Simulation summary

With r²SCAN+rVV10, we obtain for P6/mmm ZrB2(10-11) on P63/mmc Sc2O2S(0001) a minimum interfacial distance of 1.54 Å and an interfacial dipole of 0.744 eV.
Calculations on BrLuO (R-3m) with r²SCAN+rVV10 yield a magnitude of the O quadrupole coupling constant of 1.23 MHz, a highest-frequency O NQR line of 0.368 MHz, a principal component of the electric field gradient at the bromine site of 5.91 ×10²¹ V/m², an asymmetry parameter of the electric field gradient at Br of 0.00, a magnitude of the Br quadrupole coupling constant of 44.1 MHz and a highest-frequency Br NQR line of 22.1 MHz.
Calculations on CaTi2O4-type Cr2FeO4 with HSE06 yield a calculated smallest direct gap of 3.00 eV. Experimentally, Cr2FeO4 (Fddd) has a band gap of 2.5 eV (single crystal, 10 K, optical conductivity onset from reflectivity).
With HSE06+SOC, we obtain for electrons in HgPdP2O7 (C2/c) a Seebeck coefficient α for a doping density of 1e+18/cm³ at 300 K of -609 uV/K, a Seebeck coefficient α for a doping density of 1e+19/cm³ at 300 K of -412 uV/K, a Seebeck coefficient α for a doping density of 1e+20/cm³ at 300 K of -222 uV/K and a Seebeck coefficient α for a doping density of 1e+21/cm³ at 300 K of -76 uV/K.
With r²SCAN, we obtain for Ga5Rh6Si (Immm) a Rh–Si nearest-neighbor distance of 2.53 Å and a Rh–Ga nearest-neighbor distance of 2.57 Å.
With r²SCAN, we obtain for La3Pt4Si4 (Immm) an ε_2^inter(3 eV) of 9.4 and an ε_2^inter(5 eV) of 8.2.
Calculations on Hf2Pd (I4/mmm) with r²SCAN yield an unscreened plasma frequency of 4.8 eV, an rms Fermi velocity of 0.55 ×10⁶ m/s, an electron–phonon coupling-weighted log-average phonon energy ħω_log of 11 meV, an α²F(ω)/ω-weighted RMS phonon energy of 13 meV, a λ⟨ω²⟩ of 57 meV² and an energy below which phonons contribute 50% of the EPC constant λ of 11 meV.
With r²SCAN, we obtain for NiSi2 (Fm-3m) (under uniaxial strain of +2% in the [110] direction) an electrical resistivity at 300 K of 12 μΩ·cm. Measurements on unstrained NiSi2 (Fm-3m) find a resistivity of 50 μΩ cm (approximate).
Calculations on Cm6HfO12 (R-3) (evaluated at temperature T = 600 K) with r²SCAN yield a 3rd-order/2nd-order force ratio in percent for thermal displacements with classical statistics of 23, a % of heat-carrying phonon scattering from 4ph processes of 8 and a percentage of κ_lat carried by phonon coherences of 18.
Calculations on BeBr4Rb2 (P21/m) with r²SCAN+rVV10 yield a density-of-states mass of conduction electrons of 0.36 m_e, a 300 K effective density of conduction-band states N_C of 5.4e+18 cm^-3, an energy distance from the lowest conduction band to the next of 1.31 eV, a hole effective mass of 1.4 m_e, a hole density-of-states effective mass of 6.9 m_e and an effective density of states in the valence band at 300 K of 4.6e+20 cm^-3.
Calculations on Na3PoS2 (Ibam) with r²SCAN+rVV10 yield an ε_2^inter(3 eV) of 1.4 and an ε_2^inter(5 eV) of 2.4.
With r²SCAN+rVV10 with HSE06 band edges, we obtain for the half-Heusler TaRuSb(110)/tetragonal Cu2HgGeS4(110) heterojunction a valence-band offset (TaRuSb minus Cu2HgGeS4) of 0.03 eV and a conduction-band offset (TaRuSb minus Cu2HgGeS4) of 0.20 eV.
With r²SCAN+rVV10, we obtain for cubic LiBr(100) on a monoclinic K2PaF7(11-1) substrate a W_sep of 0.257 J/m², a minimum interfacial distance of 1.85 Å and an interfacial dipole of 0.675 eV.
Calculations on GeI8Na3Tl3 (R-3m) with r²SCAN+rVV10 yield a vibrational contribution to the free energy at 50 K of 11 meV/atom, a vibrational contribution to the free energy at 100 K of -1 meV/atom, a vibrational contribution to the free energy at 200 K of -40 meV/atom, a vibrational contribution to the free energy at 298 K of -92 meV/atom, a vibrational contribution to the free energy at 600 K of -294 meV/atom and a vibrational contribution to the free energy at 1000 K of -622 meV/atom.
Calculations on CoNi2Pt (I4/mmm) with r²SCAN yield a real dielectric function ε_1(633 nm) of -11 and an imaginary relative permittivity (2nk) at 633 nm of 30.
Calculations on CdNi2Zr (P4/mmm) with r²SCAN yield a wavenumber of the lowest-lying optical phonon at the Brillouin zone centre (negative if imaginary) of 101.0 1/cm, a phonon-limited in-plane resistivity ρ_ab at 300 K of 27.44 μΩ·cm, a phonon contribution to the c-axis resistivity at 300 K of 32.68 μΩ·cm, an electron-phonon coupling constant λ of 0.649 and an electron mean free path (EMFP) at 300 K of 4.182 nm.